First-principles data

Experiment gives BiCdO2I (alloy, I4/mmm) a band gap of 2.52 eV (nanostructure, optical absorption edge). Within HSE06+D3, BiCdO2I (Amm2) is found to have a computed direct gap Eg^dir of 2.97 eV and a crystal density of 7.66 g/cm^3. Within HSE06 hybrid DFT, pyrite-type CdS2 (Pa-3) is found to have a computed direct gap Eg^dir of 2.45 eV, a crystal density of 4.58 g/cm^3 and an E_hull (compound itself excluded from the hull) of 86 meV atom⁻¹. Tl2CuMoF6 (Fm-3m) was studied in HSE06 hybrid DFT, where its computed direct gap Eg^dir equals 2.49 eV and its crystal density equals 6.97 g/cm^3. Li2Sr2BN3 (R-3m) was studied in r2SCAN+rVV10, where its computed direct gap Eg^dir equals 1.50 eV. Within HSE06 hybrid DFT, Cu3AlS3 (R-3) is found to have a computed direct gap Eg^dir of 1.75 eV, a crystal density of 4.77 g/cm^3 and an E_hull (compound itself excluded from the hull) of 149 meV atom⁻¹. Experimentally, LiZnSb (GaGeLi type, P63mc) has a density of 5.222 g/cm³. cubic lithium zinc antimonide was studied in HSE06 hybrid DFT, where its computed direct gap Eg^dir equals 1.52 eV and its crystal density equals 5.22 g/cm^3. NiTa2SeS4 (Cmcm) was studied in HSE06 hybrid DFT, where its computed direct gap Eg^dir equals 0.10 eV. Within HSE06 hybrid DFT, BOF (Pmn21) is found to have a computed direct gap Eg^dir of 11.17 eV. (NS2)(AsF6) (dithionitronium hexafluoroarsenate) (C2/m) was studied in HSE06 hybrid DFT, where its computed direct gap Eg^dir equals 3.37 eV. Within HSE06 hybrid DFT, Rb2Ba2PI3 (R-3m) is found to have a computed direct gap Eg^dir of 2.19 eV. CaCl2-type CaBr2 (Pnnm) was studied in HSE06 hybrid DFT, where its computed direct gap Eg^dir equals 5.93 eV. Within HSEsol, CuSiB6 (Cmce) is found to have a computed direct gap Eg^dir of 1.98 eV, a crystal density of 3.71 g/cm^3 and an E_hull (compound itself excluded from the hull) of 38 meV atom⁻¹. LaAgO2 (R-3m) was studied in HSE06 hybrid DFT, where its computed direct gap Eg^dir equals 4.27 eV. Within HSE06 hybrid DFT, Sr2Ge3O8 (C2/m) is found to have a computed direct gap Eg^dir of 5.03 eV and a crystal density of 5.29 g/cm^3. YbMg2Sb2 (P-3m1) was studied in HSE06 hybrid DFT, where its computed direct gap Eg^dir equals 1.78 eV. Within HSE06 hybrid DFT, Pb2GaNbO6 (Cm) is found to have a computed direct gap Eg^dir of 3.31 eV and a computed E_gap with SO coupling of 3.30 eV. In experiments on GaAs (F-43m), the band gap is 1.35 eV (direct). zincblende gallium(III) arsenide (F-43m) was studied in HSE06 hybrid DFT, where its computed direct gap Eg^dir equals 1.45 eV. CoFeO(AsO4) (C2/c) was studied in PBE+U, where its computed direct gap Eg^dir equals 1.49 eV. When LaCuOSe (P4/nmm) is measured, the band gap is 2.8 eV (direct). Within HSE06 hybrid DFT, LaCuOSe (P4/nmm) is found to have a computed direct gap Eg^dir of 2.72 eV. LaTiO2N (I212121) was studied in HSE06 hybrid DFT, where its computed direct gap Eg^dir equals 2.34 eV and its crystal density equals 6.36 g/cm^3. Within PBE0, Lu4B2O9 (P1) is found to have a computed direct gap Eg^dir of 6.94 eV, a crystal density of 7.92 g/cm^3 and an E_hull (compound itself excluded from the hull) of 53 meV atom⁻¹. Within HSE06 hybrid DFT, LuAlCO (P63mc) is found to have a computed direct gap Eg^dir of 3.36 eV. K2NiF4-type Ba2ZrO4 was studied in HSE06 hybrid DFT, where its computed direct gap Eg^dir equals 4.79 eV. KZnBe3F9 (P-6c2) was studied in HSE06 hybrid DFT, where its computed direct gap Eg^dir equals 8.81 eV. SrRuZnH6 (R3m) was studied in HSE06 hybrid DFT, where its computed direct gap Eg^dir equals 3.55 eV. melilite-type Sm2Be2SiO7 was studied in HSE06 hybrid DFT (remark: 4f levels left out), where its computed direct gap Eg^dir equals 6.87 eV. Within HSE06 hybrid DFT, Na2Zn2O3 (P21/c) is found to have a computed direct gap Eg^dir of 2.72 eV. Within HSE06 hybrid DFT, Cu2ZrBr6 (P-3) is found to have a computed direct gap Eg^dir of 2.75 eV. NaPr2OsO6 (P21/c) was studied in HSE06 hybrid DFT (remark: 4f levels left out), where its computed direct gap Eg^dir equals 2.75 eV. Within HSE06 hybrid DFT, ZnSnSe2 (R3m) is found to have a computed direct gap Eg^dir of 1.27 eV. Within HSE06 hybrid DFT, Au2O(CO3) (P-1) is found to have a computed direct gap Eg^dir of 1.48 eV. K3LaBi2 (Ibam) was studied in HSE06 hybrid DFT, where its computed direct gap Eg^dir equals 1.09 eV.